Computed values

PdIn on a 4H-SiC (000-1) substrate by r²SCAN with HSE06 band edges (remark: this method failed its lab check) → electron barrier height 1.75 eV, hole barrier height 1.39 eV
Ti₆Zn₂CN (Fm-3m, No. 225) by r2SCAN (remark: metallic, and in good metals electrons carry most of the heat) → bulk-to-shear modulus ratio 1.50, compressional wave velocity 7.72 km s⁻¹, transverse wave speed c_T 4.58 km s⁻¹, average sound speed v_avg 5.07 km s⁻¹, T_D 627 K, theoretical minimum κ_L 1.6 W/m·K
SrGd₂O₄ (Pnma, No. 62) by r2SCAN → mean Bader atomic volume of strontium 16.6 Å3, mean Bader atomic volume of gadolinium 14.6 Å3, mean Bader atomic volume of oxygen 15.0 Å3
A15 Cr₃Si by BEEF-vdW → atomic volume 12 Å³ per atom; vs experimental value: volume = 11.81 Å³/atom (diffraction)